First-principles data

Formula  Space group  expt.  Theory  Remark  Bulk-to-shear modulus ratio  Longitudinal wave velocity [km/s]  Sound velocity v_T (shear mode) [km/s]  Debye-averaged speed of sound [km/s]  T_Debye [K]  Minimal lattice thermal conductivity (k_min) [W/m-K]
tetragonal CaHfO3  P4mm  -  DFT (r2SCAN)  -  3.85  5.46  2.40  2.71  336  0.99
Mg2Rh3Sb2  R3m  -  DFT (r2SCAN)  metallic, and in good metals electrons carry most of the heat  1.94  5.21  2.88  3.21  370  0.91
triclinic C6H8F5NS  P-1  -  r2SCAN+rVV10  -  2.45  3.45  1.78  1.99  277  0.85
rhombohedral Rh3InSnSe2  R-3m  -  DFT (r2SCAN)  -  2.03  4.55  2.48  2.77  310  0.75
tetragonal Y2Rh3AuGe4  P-4m2  -  DFT (r2SCAN)  metallic, and in good metals electrons carry most of the heat  6.84  4.33  1.52  1.72  195  0.60
tetragonal Fe2CoPt4Cu  P4mm  -  DFT (r2SCAN)  metallic, and in good metals electrons carry most of the heat  2.52  4.67  2.38  2.67  332  0.92
rhombohedral V3Ru4Si  R-3m  -  DFT (r2SCAN)  metallic, and in good metals electrons carry most of the heat  2.17  6.80  3.63  4.06  513  1.4
hexagonal La2ZnSi3  P-6m2  -  DFT (r2SCAN)  metallic, and in good metals electrons carry most of the heat  1.45  5.42  3.25  3.59  382  0.85
rhombohedral ScHf2Fe9  R-3m  -  DFT (r2SCAN)  metallic, and in good metals electrons carry most of the heat  1.81  5.43  3.06  3.41  420  1.1
trigonal MgAgAu2Zn2  P-3m1  -  DFT (r2SCAN)  metallic, and in good metals electrons carry most of the heat  2.89  3.70  1.80  2.02  237  0.63
C3H3CsN2O3S  P21/c  -  r2SCAN+rVV10  -  2.25  3.38  1.78  1.99  253  0.70
monoclinic LaYNi  P21/m  -  DFT (r2SCAN)  metallic, and in good metals electrons carry most of the heat  2.00  3.27  1.79  2.00  199  0.43
AgNbO3  R3c  -  DFT (r2SCAN)  -  4.16  5.34  2.28  2.58  333  1.0
Zn2P2Se6  R-3  -  r2SCAN+rVV10  -  1.78  3.41  1.93  2.15  226  0.50
monoclinic C12H8N4NiO2  P21/c  -  r2SCAN+rVV10  -  1.99  5.22  2.86  3.19  439  1.3
rock-salt YTe  Fm-3m  -  r2SCAN+rVV10  metallic, and in good metals electrons carry most of the heat  2.67  4.08  2.04  2.29  222  0.48
hexagonal CaMgAu  P-62m  -  DFT (r2SCAN)  metallic, and in good metals electrons carry most of the heat  2.41  3.69  1.91  2.14  222  0.51
tetragonal V2Co3Zn  P4/mmm  -  DFT (r2SCAN)  metallic, and in good metals electrons carry most of the heat  1.95  6.30  3.48  3.87  506  1.4
Sc4ZnIn3  P4/mmm  -  DFT (r2SCAN)  metallic, and in good metals electrons carry most of the heat  1.99  4.64  2.55  2.84  305  0.70
cubic LaMgAuGa  F-43m  -  DFT (r2SCAN)  metallic, and in good metals electrons carry most of the heat  3.67  3.45  1.54  1.74  183  0.45
ScHf3Zr2N6  C2/m  -  DFT (r2SCAN)  metallic, and in good metals electrons carry most of the heat  1.55  6.96  4.10  4.54  595  1.6
BaScNi4P4  P4/mmm  -  DFT (r2SCAN)  metallic, and in good metals electrons carry most of the heat  2.06  5.56  3.02  3.37  402  1.0
scheelite-type ZrSiO4  -  ZrSiO4 (I41/amd): mean speed of sound = 5.351 km/s (measured elastic constants); ZrSiO4 (zircon, I41/amd): transverse speed of sound = 4.828 km/s (single crystal, 298 K, Hill average from single-crystal elastic constants, ultrasonic pulse), Debye temperature = 725 K (from elastic constants); ZrSiO4 (zircon, metamict): longitudinal speed of sound = 8.308 km/s (single crystal, 298 K, metamict (radiation-damaged), Hill average from single-crystal elastic constants, ultrasonic pulse)  DFT (r2SCAN)  -  2.15  8.81  4.72  5.27  732  2.2
monoclinic CsHgAsSe3  P21/c  -  r2SCAN+rVV10  -  2.48  2.12  1.09  1.22  114  0.24
tetragonal Ag2Sn2Bi  P4/mbm  -  DFT (r2SCAN)  metallic, and in good metals electrons carry most of the heat  12.2  2.76  0.75  0.86  88  0.28
Rb2PdH4  P42/mnm  -  DFT (r2SCAN)  -  2.18  2.70  1.44  1.61  174  0.41
orthorhombic Sr2IrC  Immm  -  r2SCAN+rVV10  metallic, and in good metals electrons carry most of the heat  1.86  3.57  2.00  2.22  215  0.44
hexagonal Y6FeIn2  P-62m  -  DFT (r2SCAN)  metallic, and in good metals electrons carry most of the heat  1.87  4.16  2.33  2.59  253  0.53
FeVO4·H2O  P-1  -  r2SCAN+U  -  1.55  6.04  3.55  3.94  533  1.5
monoclinic Cu2ZnGeTeS3  Cm  -  DFT (r2SCAN)  -  2.20  4.86  2.59  2.89  315  0.75
rhombohedral RhPd2Au  R-3m  -  DFT (r2SCAN)  metallic, and in good metals electrons carry most of the heat  2.92  4.39  2.13  2.39  287  0.78
cubic Bi13O20  I23  -  DFT (r2SCAN)  -  1.75  3.32  1.89  2.10  245  0.61